{"formula": "ZrTi2Ru", "sg": "P4mm", "xc": "HSE06 hybrid DFT", "remark": "without LO-TO splitting", "highest-frequency Γ mode without LO–TO splitting [cm⁻¹]": 287}
{"formula": "Y4O4Te3", "sg": "Amm2, no. 38", "xc": "r2SCAN meta-GGA", "remark": "has imaginary modes; without LO-TO splitting", "highest-frequency Γ mode without LO–TO splitting [cm⁻¹]": 479}
{"formula": "AuC2N3", "sg": "Cmcm, no. 63", "case": "+2.4% biaxial strain in the (001) plane, other dimensions held", "xc": "HSE06+D3", "remark": "without LO-TO splitting", "highest-frequency Γ mode without LO–TO splitting [cm⁻¹]": 2517}
{"formula": "Pt3Au2Cu", "sg": "P-3m1, no. 164", "xc": "EAM (force field)", "remark": "without LO-TO splitting", "highest-frequency Γ mode without LO–TO splitting [cm⁻¹]": 229}
{"formula": "SrN2", "sg": "I4/mmm", "xc": "r2SCAN meta-GGA", "remark": "without LO-TO splitting", "highest-frequency Γ mode without LO–TO splitting [cm⁻¹]": 1583}
{"formula": "TaTi2Mo5", "sg": "I4/mmm, no. 139", "xc": "PET-OMAD-S (machine-learned potential)", "remark": "without LO-TO splitting", "highest-frequency Γ mode without LO–TO splitting [cm⁻¹]": 286}
{"formula": "CaTaNO2", "sg": "P4mm", "xc": "DFT (PBEsol)", "remark": "without LO-TO splitting", "highest-frequency Γ mode without LO–TO splitting [cm⁻¹]": 776}
{"formula": "FrRb3I4", "sg": "Cmmm, no. 65", "xc": "r2SCAN+D3(BJ)-ATM", "remark": "without LO-TO splitting", "highest-frequency Γ mode without LO–TO splitting [cm⁻¹]": 85}
{"formula": "Co3Ga4", "sg": "R-3m", "xc": "r2SCAN meta-GGA", "remark": "without LO-TO splitting", "highest-frequency Γ mode without LO–TO splitting [cm⁻¹]": 264}
{"formula": "Co4Ti3Ni", "sg": "Im-3m, no. 229", "xc": "PET-OMat-S (machine-learned potential)", "remark": "without LO-TO splitting", "highest-frequency Γ mode without LO–TO splitting [cm⁻¹]": 304}
{"formula": "BaAl2O4", "sg": "P6322", "case": "+5.4% shear strain between [1-100] and [0001]", "xc": "DFT (PBEsol)", "remark": "without LO-TO splitting", "highest-frequency Γ mode without LO–TO splitting [cm⁻¹]": 913}
{"formula": "Mg3SSe2", "sg": "Immm, no. 71", "case": "-1% biaxial strain in the (001) plane", "xc": "r2SCAN meta-GGA", "remark": "without LO-TO splitting", "highest-frequency Γ mode without LO–TO splitting [cm⁻¹]": 263}
{"formula": "Sr3Al3NbSi2O14", "sg": "P321, no. 150", "xc": "r2SCAN meta-GGA", "remark": "without LO-TO splitting", "highest-frequency Γ mode without LO–TO splitting [cm⁻¹]": 1000}
{"formula": "AgZnAsO4", "sg": "I-4, no. 82", "case": "+1.5% biaxial strain in the (001) plane", "xc": "DFT (PBEsol)", "remark": "without LO-TO splitting", "highest-frequency Γ mode without LO–TO splitting [cm⁻¹]": 787}
{"formula": "Mg2SbN", "sg": "R-3m", "xc": "HSE06 hybrid DFT", "remark": "without LO-TO splitting", "highest-frequency Γ mode without LO–TO splitting [cm⁻¹]": 494}
{"formula": "Zr2TaSiC4", "sg": "P3m1, no. 156", "xc": "DFT (PBEsol)", "remark": "without LO-TO splitting", "highest-frequency Γ mode without LO–TO splitting [cm⁻¹]": 753}
{"formula": "Mg6S2Te3Se", "sg": "Cm, no. 8", "xc": "DFT (PBEsol)", "remark": "without LO-TO splitting", "highest-frequency Γ mode without LO–TO splitting [cm⁻¹]": 351}
{"formula": "InCrMo2O8", "sg": "P-3m1", "xc": "r2SCAN+U", "remark": "has imaginary modes; without LO-TO splitting", "highest-frequency Γ mode without LO–TO splitting [cm⁻¹]": 982}
{"formula": "Fe3Sn", "sg": "Pm-3n, no. 223", "xc": "PET-OMat-S (machine-learned potential)", "remark": "without LO-TO splitting", "highest-frequency Γ mode without LO–TO splitting [cm⁻¹]": 266}
{"formula": "GeS", "sg": "P3m1", "xc": "DFT-LDA", "remark": "without LO-TO splitting", "highest-frequency Γ mode without LO–TO splitting [cm⁻¹]": 348}
{"formula": "VMo3", "sg": "Fm-3m, no. 225", "xc": "r2SCAN meta-GGA", "remark": "without LO-TO splitting", "highest-frequency Γ mode without LO–TO splitting [cm⁻¹]": 281}
{"formula": "RhTeS2", "sg": "C2/m", "case": "+1.6% biaxial strain in the (001) plane", "xc": "DFT (PBEsol)", "remark": "without LO-TO splitting", "highest-frequency Γ mode without LO–TO splitting [cm⁻¹]": 357}
{"formula": "KTaAs2", "sg": "I-42d, no. 122", "xc": "DFT (PBEsol)", "remark": "without LO-TO splitting", "highest-frequency Γ mode without LO–TO splitting [cm⁻¹]": 296}
{"formula": "Ga2BiSbO8", "sg": "Immm, no. 71", "case": "on the lattice of Al2BiSbO8", "xc": "r2SCAN meta-GGA", "remark": "without LO-TO splitting", "highest-frequency Γ mode without LO–TO splitting [cm⁻¹]": 815}
{"formula": "InSiSe3", "sg": "R-3, no. 148", "xc": "r2SCAN+rVV10", "remark": "without LO-TO splitting", "highest-frequency Γ mode without LO–TO splitting [cm⁻¹]": 539}
{"formula": "Nd2FeIrO6", "sg": "P4/mmm, no. 123", "xc": "PET-OMat-S (machine-learned potential)", "remark": "without LO-TO splitting", "highest-frequency Γ mode without LO–TO splitting [cm⁻¹]": 773}
{"formula": "Ti4Ni2P3", "sg": "Amm2", "xc": "DFT (PBEsol)", "remark": "without LO-TO splitting", "highest-frequency Γ mode without LO–TO splitting [cm⁻¹]": 441}
{"formula": "YScInN3", "sg": "I4mm", "xc": "PET-OMat-S (machine-learned potential)", "remark": "without LO-TO splitting", "highest-frequency Γ mode without LO–TO splitting [cm⁻¹]": 567}
{"formula": "Al3InPAsSb2", "sg": "Amm2", "xc": "r2SCAN meta-GGA", "remark": "without LO-TO splitting", "highest-frequency Γ mode without LO–TO splitting [cm⁻¹]": 381}
{"formula": "C6H12Li2O12S2", "sg": "P-1, no. 2", "xc": "r2SCAN+rVV10", "remark": "without LO-TO splitting", "highest-frequency Γ mode without LO–TO splitting [cm⁻¹]": 3678}
{"formula": "H8P2ClF", "sg": "F-43m, no. 216", "xc": "PET-MAD-S 1.6+D3(BJ) (machine-learned potential)", "remark": "without LO-TO splitting", "highest-frequency Γ mode without LO–TO splitting [cm⁻¹]": 2392}
{"formula": "Cu3N", "sg": "Pm-3m, no. 221", "case": "+2.25% biaxial strain in the (001) plane, other dimensions held", "xc": "DFT (PBEsol)", "remark": "without LO-TO splitting", "highest-frequency Γ mode without LO–TO splitting [cm⁻¹]": 678, "experiment": "Cu3N (cubic anti-ReO3, Pm-3m): highest zone-centre phonon = 629.1 cm⁻¹ (film, FTIR reflectivity and transmissivity)"}